Computed values

BaU3Te5 (space group Cmcm, #63) was studied in GGA-PBE, where its density equals 8.07 g/cm³, its energy above competing phases equals 50 meV/atom, its cohesive energy equals 4.47 eV/atom and its states at Fermi level equals 1.06 per eV per atom.

Li2RhAg (space group Fm-3m, #225) was studied in r²SCAN, where its density equals 7.02 g/cm³, its energy above competing phases equals 123 meV/atom, its cohesive energy equals 2.92 eV/atom and its states at Fermi level equals 0.43 per eV per atom.

A15 Nb3Si was studied in GGA-PBE, where its volume equals 17 Å³ per atom. In the lab, Nb3Si (Pm-3m) shows a volume of 18.79 Å³/atom (diffraction).

Within r²SCAN, interstitial H in Heusler Rh2MnGe (space group Fm-3m) is found to have a binding energy of one added H atom of -1.04 eV, a volume that one added H atom takes up of 4.0 Å³ and a change of the cell's net moment with one H atom added of -2.16 μB.

Lu2Pd2Pb (space group P4/mbm, #127) was studied in r²SCAN, where its volume equals 21 Å³ per atom. Experimentally, it has a volume of 21.07 Å³/atom (diffraction).

Within GGA-PBEsol, HfZrAlN3 (space group I4mm, #107) is found to have a phonon-limited resistivity at 300 K of 18 μΩ cm.

Within GGA-PBEsol, D022 TiAl3 (space group I4/mmm) is found to have a resistivity from phonons at 300 K (in the basal plane) of 9.658 μΩ cm, an electron-phonon coupling constant λ of 0.161 and an electrons' mean free path at 300 K of 15.42 nm. As measured, TiAl3 (I4/mmm) has a resistivity of 20 μΩ cm (film, approximate value).

Within HSE, KBaY(BO3)2 (space group R3m, #160) is found to have a computed least direct gap of 5.79 eV.